Q: What does DFT (r2SCAN) give for NaYV2O6 (space group Pmn21, no. 31) (remark: the magnetic order is undecided)?
A: The net magnetic moment μ is 0.2 μB/atom.

Task: estimate the r2SCAN+rVV10 result for Cu2HgSiSe2S2 (space group C2).
Answer: net magnetic moment μ 0.0 μB/atom

Q: What does optB86b-vdW give for Ta2AlCo5 (space group C222, no. 21) ([100] axis strained by +2.4%, remaining dimensions unchanged)?
A: The net magnetic moment μ is 0.3 μB/atom.

Task: estimate the r2SCAN+rVV10 result for Rb4Ce3HfSe8 (space group R-3m, no. 166).
Answer: net magnetic moment μ 0.2 μB/atom

Task: estimate the DFT (r2SCAN) result for Co5Ni6Ir (space group Immm, no. 71).
Answer: net magnetic moment μ 1.2 μB/atom

Q: What does r2SCAN+rVV10 give for BaNpO4 (space group Pbcm, no. 57)?
A: The net magnetic moment μ is 0.0 μB/atom.

Task: estimate the optB86b-vdW result for RbCeS2 (space group R-3m, no. 166) (ε_[1-100] = +2.4%, uniaxial).
Answer: net magnetic moment μ 0.2 μB/atom

Q: What does DFT (r2SCAN) give for SrCa3Y2Hf8Cu3Te6 (space group I4/mmm)?
A: The net magnetic moment μ is 0.0 μB/atom.

Q: What does DFT (r2SCAN) give for UCu2Ge2 (space group I4/mmm, no. 139)?
A: The net magnetic moment μ is 0.0 μB/atom.
Experimentally, it has a saturation moment per atom of 0.348 μB (single crystal, 2 K, SQUID magnetometry).

Task: estimate the r2SCAN+rVV10 result for Bi2SnTe4 (space group R-3m, no. 166).
Answer: net magnetic moment μ 0.0 μB/atom

Task: estimate the DFT (r2SCAN) result for Lu2Fe3Si4 (space group Cmcm) (remark: the magnetic order is undecided).
Answer: net magnetic moment μ 0.0 μB/atom

Task: estimate the DFT (r2SCAN) result for PtRhO4 (space group P2/m, no. 10) (remark: the magnetic order is undecided).
Answer: net magnetic moment μ 0.2 μB/atom

Task: estimate the r2SCAN+rVV10 result for TlAgUTe3 (space group Cmcm).
Answer: net magnetic moment μ 0.0 μB/atom

Task: estimate the LDA+U result for CoOsF6(11-20) surface (space group R-3, no. 148) (5.2 Å thick).
Answer: net magnetic moment μ 0.9 μB/atom

Task: estimate the rev-vdW-DF2 result for Ba6Sb3O2 (space group I4/mmm, no. 139).
Answer: net magnetic moment μ 0.0 μB/atom

Q: What does DFT (r2SCAN) give for BaCa3Pd (space group Cm, no. 8)?
A: The net magnetic moment μ is 0.1 μB/atom.